{"formula": "M'-TaTbO₄", "lab value": "TaTbO4 (C2/c): band gap = 4.0 eV (optical transmittance)", "xc": "hybrid DFT (HSE06)", "remark": "4f levels left out", "calculated E_gap [eV]": 5.7}
{"formula": "Rb2In2(Te4O10)(TeO3)2", "sg": "P-1", "xc": "r2SCAN+rVV10", "a-axis length [angstrom]": 5.758, "lattice constant b [angstrom]": 7.552, "c lattice constant [angstrom]": 11.132, "angle between the b and c axes [degrees]": 79.58, "lattice angle β [degrees]": 89.30, "angle between the a and b axes [degrees]": 70.06}
{"formula": "PdZrGe", "sg": "Pnma", "xc": "HSE06+SOC", "intrinsic σ/τ along the a axis at 300 K [×10¹⁸ per Ω m s]": 16, "intrinsic σ/τ along the a axis at 600 K [×10¹⁸ per Ω m s]": 18, "intrinsic σ/τ along the a axis at 900 K [×10¹⁸ per Ω m s]": 21, "intrinsic σ/τ along b at 300 K [×10¹⁸ per Ω m s]": 28, "intrinsic σ/τ along b at 600 K [×10¹⁸ per Ω m s]": 33, "intrinsic σ/τ along b at 900 K [×10¹⁸ per Ω m s]": 40}
{"formula": "NpMgNaCl₆", "sg": "P3̄1c", "xc": "r2SCAN+rVV10 shifted to the HSE06 gap", "zero-frequency electronic refractive index": 1.69, "ε∞": 2.86, "n(589 nm)": 1.71, "long-wavelength birefringence": 0.047, "birefringence at a wavelength of 589 nm": 0.053, "Abbe number": 45}
{"formula": "Sn₂Mn₃Ge", "sg": "P6/mmm", "xc": "DFT (r2SCAN)", "Drude plasma energy ħΩ_p [eV]": 4.24, "root mean square (RMS) electron velocity on the Fermi surface [×10⁵ m/s]": 5.72, "product of resistivity and mean free path [×10⁻¹⁶ Ω m²]": 16.8, "lowest plasma frequency ωp [eV]": 3.41, "Drude plasma energy (maximum over directions) [eV]": 5.53, "product of resistivity and electron mean free path along the most favourable axis [×10⁻¹⁶ Ω m²]": 11.7}
{"formula": "GdAl₃B₄O₁₂", "sg": "C2", "xc": "DFT (r2SCAN)", "⟨q_Bader⟩(Gd) [e]": 2.24, "⟨q_Bader⟩(Al) [e]": 2.61, "⟨q_Bader⟩(B) [e]": 2.43, "⟨q_Bader⟩(O) [e]": -1.65}
{"formula": "I4̄2d cadmium silicon arsenide (110) on top of I4̄2d cadmium germanium arsenide (110)", "xc": "r2SCAN+rVV10", "remark": "not checked against measurements", "VBM of the film relative to the substrate [eV]": -0.23, "CBM of the film relative to the substrate [eV]": 0.76}
{"formula": "Nb7Ru", "sg": "Im-3m", "xc": "DFT-PBEsol", "remark": "without LO-TO splitting", "highest phonon wavenumber at q = 0 (without LO–TO splitting) [cm-1]": 247}
{"formula": "NdOCl", "sg": "P4/nmm", "case": "Hᵢ", "xc": "r2SCAN with HSE06 band edges", "remark": "4f levels left out", "E(-/+) - E_VBM [eV]": 4.06, "E_CBM - E(-/+) [eV]": 2.00}
{"formula": "ZnCdO₂", "sg": "Pna2₁", "xc": "r2SCAN shifted to the HSE06 gap", "zero-frequency electronic refractive index": 2.14, "ε∞": 4.56, "n(589 nm)": 2.27, "long-wavelength birefringence": 0.014, "birefringence at a wavelength of 589 nm": 0.090, "absorption threshold for vertical transitions at α = 1 μm⁻¹ [eV]": 1.61}
{"formula": "Zn₂HgMgSe₄", "sg": "I4̄2m", "xc": "r2SCAN+rVV10", "CBM effective mass [mₑ]": 0.14}
{"formula": "Sc3C4", "sg": "P4/mnc", "case": "interstitial S", "xc": "DFT (r2SCAN)", "binding energy of a single interstitial S atom [eV]": -1.70, "excess volume of the cell with one added S atom over the pristine cell [Å3]": 20.9, "difference in total cell magnetic moment (with minus without one interstitial S atom) [μ_B]": 0.00}
{"formula": "Ag₂SrGeS₄", "sg": "I222", "xc": "r2SCAN+SOC", "remark": "The undoped crystal's own electrons and holes change the coefficient by 10 μV/K or more up to 10¹⁸ per cm³ at 900 K, and the second set's often at heavier doping and lower temperature too. Those values hang on the gap, and on giving electrons and holes the same relaxation time. r2SCAN usually makes a gap too narrow. HSE06 gives these bands a gap of 1.41 eV", "S_undoped(600 K) [uV/K]": -184, "S_undoped(900 K) [uV/K]": -113}
{"formula": "MgPtAs", "sg": "F-43m", "xc": "DFT (r2SCAN)", "imaginary part of the interband dielectric function at 3 eV": 8.9, "imaginary part of the interband dielectric function at 5 eV": 6.9}
{"formula": "Tl₃PS₄", "sg": "Pnma", "lab value": "a = 8.733, b = 10.849, c = 8.959 Å (diffraction, on the paper's own axes)", "xc": "vdW-DF-cx", "a-axis length [angstrom]": 8.716, "lattice constant b [angstrom]": 10.675, "c lattice constant [angstrom]": 8.961}
{"formula": "PtNi₂", "sg": "P3̄m1", "xc": "PET-OMat-S (machine-learned potential)", "elastic tensor component C44 [GPa]": 82.83, "νH": 0.308, "isotropic aggregate VP [km/s]": 5.004, "shear sound speed (polycrystalline) [km/s]": 2.637, "Debye temperature (elastic) [K]": 376.2}
{"formula": "Mo₂S₃Te", "sg": "C2/m", "case": "2D sheet, 2-layer", "xc": "r2SCAN+D3(BJ)", "cleavage energy Ecl [J/m²]": 0.5}
{"formula": "CaGd2O4", "sg": "Pnma", "xc": "r2SCAN and HSE06", "static k value": 26}
{"formula": "Ba2ZnS3", "sg": "Pnma", "case": "electrons", "xc": "HSE06+SOC", "Seebeck coefficient (1e+18 cm⁻³ doping, 300 K) [uV/K]": -436, "Seebeck coefficient (1e+19 cm⁻³ doping, 300 K) [uV/K]": -244, "Seebeck coefficient (1e+20 cm⁻³ doping, 300 K) [uV/K]": -88, "Seebeck coefficient (1e+21 cm⁻³ doping, 300 K) [uV/K]": -26}
{"formula": "LaCaN", "sg": "P4/nmm", "xc": "r2SCAN+rVV10", "resistivity × MFP, worst axis [×10⁻¹⁶ Ω m²]": 111, "spin polarization of the current [%]": -32}
{"formula": "SnCdAg₂Se₂S₂", "sg": "Fmm2", "case": "free holes", "xc": "HSE06+SOC", "highest power factor normalised by the relaxation time at 300 K with a Seebeck coefficient of magnitude no less than 100 microvolts per K [×10¹⁰ W/(m K² s)]": 7.8}
{"formula": "Rh₅MnS", "sg": "P4/mmm", "xc": "DFT (r2SCAN)", "D(EF) [per eV per atom]": 0.77}
{"formula": "SnCdCu₂Se₃Te", "sg": "Cm", "case": "(010) in-plane biaxial strain of -1%", "xc": "PET-OMAD-S+D3(BJ) (machine-learned potential)", "atomic volume [Å^3/atom]": 24}
{"formula": "ZrGa3", "sg": "I4/mmm", "xc": "DFT (r2SCAN)", "Vzz(Zr) [×10²¹ V/m²]": -1.27, "asymmetry parameter of the electric field gradient at Zr": 0.00, "unsigned quadrupole coupling constant (QCC) of Zr [MHz]": 5.41, "highest NQR transition frequency for Zr [MHz]": 1.62}
{"formula": "IrGaGe2", "sg": "Cmcm", "xc": "DFT (r2SCAN)", "E_f [eV/atom]": -0.2}
{"formula": "HfSiO₄", "sg": "I4₁/amd", "case": "Re(Hf), 1/8 substitution", "lab value": "undoped HfSiO4 (amorphous): band gap = 6.0 eV", "xc": "hybrid DFT (HSE06)", "remark": "doubtful", "calculated width of the largest electronic gap close to EF [eV]": 2.288}
{"formula": "Zn₃Cd₂Se₄Te", "sg": "Imm2", "xc": "r2SCAN+D4+SOC", "calculated minimum direct energy gap [eV]": 0.921}
{"formula": "Fe₉ZrMg₂", "sg": "R3̄m", "xc": "DFT (r2SCAN)", "unsigned quadrupole coupling constant (QCC) of Zr [MHz]": 38.3, "highest NQR transition frequency for Zr [MHz]": 11.5}
{"formula": "SnMn₂Cl₆", "sg": "P3̄1m", "xc": "r2SCAN+U+rVV10", "Vzz(Cl) [×10²¹ V/m²]": -8.41, "asymmetry parameter of the electric field gradient at Cl": 0.61, "unsigned quadrupole coupling constant (QCC) of Cl [MHz]": 16.6, "highest NQR transition frequency for Cl [MHz]": 8.80}
{"formula": "Tl₂TeCl₄Br₂", "sg": "I4/mmm", "xc": "vdW-DF-cx", "E_f [eV/atom]": -1.0}
{"formula": "Rh₅Sr₂B₂", "sg": "R3̄m", "xc": "DFT (r2SCAN)", "absorption cross section per unit volume of a small sphere in water from 400 to 700 nm [μm²/μm³]": 22, "absorption cross section per unit volume of a small sphere in water from 700 to 1350 nm [μm²/μm³]": 5.7}
{"formula": "Y3Mg7Ru", "sg": "P63/mmc", "xc": "DFT (r2SCAN)", "⟨q_Bader⟩(Y) [e]": 1.36, "⟨q_Bader⟩(Mg) [e]": -0.26, "⟨q_Bader⟩(Ru) [e]": -2.27}